Simulation summary

Experiment gives Al5C3N (P63mc) a volume of 11.22 Å³/atom (diffraction). r2SCAN predicts that Al₅C₃N (space group P6₃/mmc, No. 194) has an average volume per atom of 11 Å³/atom. Measurements on WS2 (phase not stated) at ambient pressure find a density of 7.5 g/cm³ (hexagonal). HSE06+D3 predicts that WS2 (space group P-6m2) (at 4.5 GPa) has a lattice constant a of 3.107 angstrom, a length of lattice vector c of 6.422 angstrom, a ρ of 7.670 g/cc, a mean NN distance of 2.378 angstrom, a min. W–1NN distance of 2.378 angstrom and a maximum first-shell bond length around tungsten of 2.378 angstrom. HSE06 predicts that In₃GaP₂Sb₂ (space group R3m, No. 160) has a frequency of the lowest Γ-point optical mode (negative values denote imaginary frequencies) of 33.49 1/cm. r2SCAN+rVV10 gives TlAuCl4 (space group C2/c) a C11 of 29.2 GPa, a C12 of 14.2 GPa, a C13 of 14.7 GPa, a C22 of 25.0 GPa, a C23 of 16.8 GPa and a C33 of 26.8 GPa. r2SCAN+rVV10 predicts that Bi2ZnS4 (space group Fd-3m) has a V_zz at the Bi nucleus of -3.72 ×10²¹ V/m², a Bi quadrupolar asymmetry parameter η_Q of 0.00, an absolute value of eQV_zz/h at the bismuth nucleus of 38.0 MHz, a highest Bi NQR frequency of 6.33 MHz, a V_zz at the Zn nucleus of 0.00 ×10²¹ V/m² and a V_zz at the S nucleus of 5.85 ×10²¹ V/m². r2SCAN+rVV10 predicts that Ba₄Bi₃TeO₁₂ (space group R-3, No. 148) has a ρ of 7.58 g/cc, an energy relative to competing phases of 16 meV per atom, a crystal binding energy relative to isolated atoms of 4.80 eV/atom and a DOS at the Fermi level of 0.12 per eV per atom. HSE06 predicts that a Bi_Pb center in Sr₂PbSnO₆ (space group P2₁/c, No. 14) (1 out of 4) (remark: doubtful: it includes the strain energy of another functional's geometry) has an energy of substitution of 0.2 eV. r2SCAN predicts that the (0001) surface of BiRu₂O₆ (space group P-31m, No. 162) (terminated by half a plane of Bi over 3 O) has a local magnetic moment of the topmost Ru atoms of 1.23 μ_B. MS0 predicts that Ca2Hf3O8 (space group C2/m) (remark: doubtful) has a hole conductivity effective mass (directional harmonic mean) of 2.006 m_0. r2SCAN gives Th₃N₄ (space group R-3m, No. 166) a mean energy of the longitudinal polar phonons of 65 meV. r2SCAN+rVV10 gives La₄CuAu₂Sb₈ (space group I-42m, No. 121) a La-5d N(E_F) per eV per La atom of 0.25, a La-4f N(E_F) per eV per La atom of 0.11, a Cu-3d N(E_F) per eV per Cu atom of 0.12, an Au-5d N(E_F) per eV per Au atom of 0.10, a Sb-5s N(E_F) per eV per Sb atom of 0.029 and a Sb-5p N(E_F) per eV per Sb atom of 0.44. PBEsol predicts that Ba2Pt4GeSb3 (space group P-4m2) (+1.6% biaxial strain in the (110) plane) has an average volume per atom of 23 Å³/atom. a dielectric-dependent hybrid + spin-orbit coupling gives the KSb₀.₇₅Ta₀.₂₅O₃/KTaO₃ heterojunction on a (001) SrTiO₃ substrate a valence band step from the second layer to the first layer of -0.362 eV, a computed bandgap of the first layer of 3.58 eV and a computed bandgap of the second layer of 3.85 eV. HSE06 gives FeHP2O7 (space group P21/c) a computed direct band gap of 4.07 eV. r2SCAN+rVV10 gives Tl₄UTe₅ (space group I4/m, No. 87) a number of 6s electrons per thallium atom in filled states of 1.8, an occupied Tl 6s band center relative to the Fermi level of -4.93 eV, a number of 6p electrons per thallium atom in filled states of 1.3, a number of 6d electrons per uranium atom in filled states of 2.4, a number of 5f electrons per uranium atom in filled states of 2.9 and an occupied U 5f band center relative to the Fermi level of -0.95 eV. HSE06 + spin-orbit coupling gives conduction electrons in YOF (space group Pnma, No. 62) a maximum power factor per unit relaxation time (PF/τ) at room temperature of 29 ×10¹⁰ W/(m K² s), a maximum power factor per unit relaxation time (PF/τ) at 600 K of 47 ×10¹⁰ W/(m K² s) and a maximum power factor per unit relaxation time (PF/τ) at 900 K of 55 ×10¹⁰ W/(m K² s).